Calculated properties

Task: estimate the r2SCAN meta-GGA result for Ta on Hf's site in HfO2 in Pca21 (remark: some electrons of Ta_Hf(-4) may be the host's own; some electrons of Ta_Hf(-5) may be the host's own; Ta_Hf(-5) may not be converged).
Answer: transition level above valence band (-4/-5) 4.88 eV

Task: estimate the GLLB-SC result for B$_{5}$P$_{2}$AsSb$_{2}$ in C2, monoclinic (remark: doubtful).
Answer: mean electron effective mass 0.30 m_e

Task: estimate the r2SCAN meta-GGA result for V2WIr3 in P4/mmm.
Answer: net magnetic moment 0.00 μB/atom

Q: What does r2SCAN meta-GGA give for La$_{2}$FeSi$_{2}$ in C2/m, monoclinic?
A: The mean Bader basin volume (La) is 24.4 Å³, the mean Bader basin volume (Fe) is 16.1 Å³ and the mean Bader basin volume (Si) is 24.9 Å³.

Q: What does PBE0 give for LiCa$_{7}$Zr$_{8}$(BO$_{3}$)$_{16}$ in P1, triclinic?
A: The formation energy is -2.99 eV/atom.

Task: estimate the r2SCAN meta-GGA result for the Zr$_{3}$NbC$_{4}$(01$\bar{1}$2) surface in R$\bar{3}$m, rhombohedral (top layer half a plane of C, then half a plane of Zr, half a plane of C and ZrNb).
Answer: outer atoms move out from slab middle (C) -0.39 Å

Task: estimate the r2SCAN+rVV10 result for Ca2EuP2 in P-3m1.
Answer: magnetisation 0.60 T and spin polarisation at Fermi level 100 %

Task: estimate the r2SCAN with HSE06 band edges result for a magnesium atom occupying a scandium lattice site (Mg$_{Sc}$) in orthorhombic scandium tungstate.
Answer: emission width at 300 K (electron capture at charge 0) 0.67 eV

Q: What does r2SCAN with HSE06 band edges give for ScAu on a GaSb(100) substrate (remark: this method failed its lab check)?
A: The electron barrier is 0.39 eV and the hole barrier is 0.14 eV.

Q: What does r2SCAN meta-GGA give for V$_{2}$AsN in P6$_{3}$/mmc, hexagonal?
A: The permittivity at 633 nm (ε1) is 1.8 and the permittivity at 633 nm (ε2) is 27.

Q: What does Boltzmann equation in PET-OMat, on a structure that the potential relaxed and DFT didn't give for Mg7Ni8O20 in I-4 (temperature: 300)?
A: The share of the lattice thermal conductivity that is tunnelling between modes at 300 K by the Boltzmann equation in a learned potential is 15.04 %, the share of the heat-carrying phonons' scattering that is by four-phonon collisions at 300 K by the Boltzmann equation in a learned potential is 2.4 %, the free path beyond which half of the heat is carried at 300 K by the Boltzmann equation in a learned potential is 72.2 nm, the lattice thermal conductivity along a at 300 K by the Boltzmann equation in a learned potential is 7.74 W/(m K), the lattice thermal conductivity along b at 300 K by the Boltzmann equation in a learned potential is 7.74 W/(m K) and the lattice thermal conductivity along c at 300 K by the Boltzmann equation in a learned potential is 7.75 W/(m K).

Q: What does r2SCAN meta-GGA give for Rb$_{2}$Li$_{2}$ZnCdSe$_{4}$ in C222, orthorhombic?
A: The lowest optical phonon at the zone centre (negative if imaginary) is 52.54 cm⁻¹, the mean electronic relative permittivity is 4.613 and the long-wavelength refractive index (mean over directions) is 2.148.

Task: estimate the r2SCAN+rVV10 result for BiMgAuTe$_{3}$ in P2$_{1}$/m, monoclinic.
Answer: band centre from the Fermi level (filled shells, Te 5s) -11.69 eV, electrons per atom (filled shells, Te 5p) 4.7 and band centre from the Fermi level (filled shells, Te 5p) -3.18 eV

Task: estimate the DFT-LDA result for ordered KI$_{0.75}$Cl$_{0.25}$ in Pm$\bar{3}$m, cubic.
Answer: formation energy -1.81 eV/atom

Q: What does r2SCAN meta-GGA give for ZrTi5 in C2/c?
A: The resistivity times mean free path along worst axis is 22.8 ×10⁻¹⁶ Ω m² and the spin polarisation of current is -1 %.

Task: estimate the r2SCAN meta-GGA result for TaNi$_{6}$Cd in P4/mmm, tetragonal (remark: without LO-TO splitting).
Answer: highest zone-center phonon frequency 260 cm-1

Task: estimate the r2SCAN meta-GGA result for ScRhB in P$\bar{6}$2m, hexagonal.
Answer: bulk modulus 184 GPa

Q: What does r2SCAN meta-GGA give for La6RhAu2 in P21/c?
A: The electrons per atom (filled shells, La 5d) is 2.2, the band centre from the Fermi level (filled shells, La 5d) is -1.52 eV, the electrons per atom (filled shells, La 4f) is 0.1, the band centre from the Fermi level (filled shells, La 4f) is -1.75 eV, the electrons per atom (filled shells, Rh 4d) is 8.3 and the band centre from the Fermi level (filled shells, Rh 4d) is -3.11 eV.

Task: estimate the r2SCAN meta-GGA result for RhPt$_{2}$ in I4/mmm, tetragonal.
Answer: states at Fermi level with spin-orbit coupling 1.16 per eV per atom and cohesive energy with spin-orbit coupling 5.21 eV/atom

Q: What does r2SCAN meta-GGA give for LaYS$_{2}$ in P4/mmm, tetragonal?
A: The formation energy is -2.30 eV/atom.

Q: What does r2SCAN+rVV10 give for C$_{5}$H$_{6}$N$_{3}$NaO$_{7}$ in P2$_{1}$/m, monoclinic?
A: The volume is 9.6 Å³/atom.
Experimentally, C5H6N3NaO7 (P21/m) has a volume of 10.46 Å³/atom (295 K, diffraction).

Q: What does r2SCAN meta-GGA give for La3Ni8Zn3 in Immm?
A: The permittivity at 633 nm (ε1) is -1.0 and the permittivity at 633 nm (ε2) is 23.

Task: estimate the PET-OMAD-S+D3(BJ) (machine-learned potential) result for SrCaAg$_{4}$S$_{4}$ in C2/m, monoclinic.
Answer: lowest optical phonon at the zone centre (negative if imaginary) 46.14 cm⁻¹

Task: estimate the DFT (PBEsol) result for a (100)-oriented film of HfVGa (approximately 9 Å thick, indexed in the ordered unit cell, with Si on the outermost Ga sites).
Answer: mean distance to the nearest neighbour 2.578 Å, height between the outermost atoms 7.276 Å and distance from a replaced site to the nearest atom of the rest of the film 2.503 Å